DFT results

BaCaCoO4 (space group P21/m) by r2SCAN+U shifted to the HSE06 gap → refractive index n for 589 nm light polarised nearly perpendicular to (010) 2.00, n (λ = 589 nm, E at 25° to c) 2.06, principal refractive index at 589 nm (43° from a) 2.11
C3H5N3O8 (space group Cmc21), at 4 GPa by rVV10 → computed minimum direct band gap 3.394 eV
AgTaO₃ (silver tantalate) (space group R3c) by r2SCAN meta-GGA → 1D u_rms(Ag) at 298 K 0.109 angstrom, 1D u_rms(Ta) at 298 K 0.069 angstrom, 1D u_rms(O) at 298 K 0.090 angstrom
half-Heusler CoNbSb (space group F4̄3m), cell parameters taken from CoZnSb by HISS (remark: doubtful: the cells may be in different spin or electronic states, so their differences needn't come from the stated change) → near-Fermi-level density of states (DOS, window half-width ≈ 0.2 eV) 0.467 states/eV per atom
BaAuIn (space group P6̄2m) by r2SCAN meta-GGA → V_zz at the Ba nucleus 7.20 ×10²¹ V/m², electric field gradient asymmetry η at the barium nucleus 0.43, abs(C_Q) for Ba 41.1 MHz, highest pure quadrupole resonance frequency of barium 21.2 MHz, V_zz at the In nucleus -3.22 ×10²¹ V/m², electric field gradient asymmetry η at the indium nucleus 0.09
V₆MnGa (space group Pm3̄) by r2SCAN meta-GGA → maximum atomic magnetic moment μ_max 2.55 μ_B, magnetic polarization J 0.02 T, magnitude of the spin polarisation P at the Fermi energy 2 %, magnetic energy difference ΔE = E_other − E_FM (lowest-energy other order) 128 meV per magnetic atom
Ca₃CoRhO₆ (space group P1̄) by r2SCAN+U → magnetization M 0.00 μB per atom; vs expt.: Ca3CoRhO6 (R-3c): saturation moment per atom 0.3636 μB (in a saturating field, field-induced saturation magnetisation)
BaSrCu₂O₄ (space group Amm2), 600 K by r2SCAN meta-GGA → lattice contribution to the thermal conductivity parallel to a 2.6 W/(m K), lattice contribution to the b-axis thermal conductivity 1.3 W/(m K), κ_ph ∥ c 1.7 W/(m K)
CaSe₃ (space group Pc) by r2SCAN meta-GGA (remark: without LO-TO splitting) → top zone-centre optical mode 258 1/cm
NaSbP2S6 (space group P21) by r2SCAN meta-GGA → volume per atom 23.7 Å^3/atom
Ba2MgBi2 (space group Cmc21), (110) surface, 14.4 Å film by r2SCAN meta-GGA → E_vac − E_CBM 2.00 eV
YAuSi3 (space group P2/m) by r2SCAN meta-GGA → distance between nearest silicon atoms 2.34 angstrom, nearest-neighbour bond length d(Au–Si) 2.42 angstrom, nearest-neighbour bond length d(Y–Si) 2.96 angstrom